Simulation summary

r²SCAN gives BaPtSb (#187) an Eliashberg coupling constant λ of 0.67, a Σλ_ν/λ for the three lowest phonon branches (ν = 1–3) of 66 %, a Tc of 1.8 K, an anisotropic Tc of 1.9 K, a Tc^McMillan of 2.0 K and a critical temperature Tc estimated with the Allen–Dynes equation of 2.1 K. When it is measured, the superconducting temperature is 1.64 K (by heat capacity, on single crystals).
r²SCAN gives Heusler Ni2TaAl an Eliashberg coupling constant λ of 0.86, a Σλ_ν/λ for the three lowest phonon branches (ν = 1–3) of 77 %, a Tc of 4.1 K, an anisotropic Tc of 4.3 K, a Tc^McMillan of 4.5 K and a critical temperature Tc estimated with the Allen–Dynes equation of 4.7 K.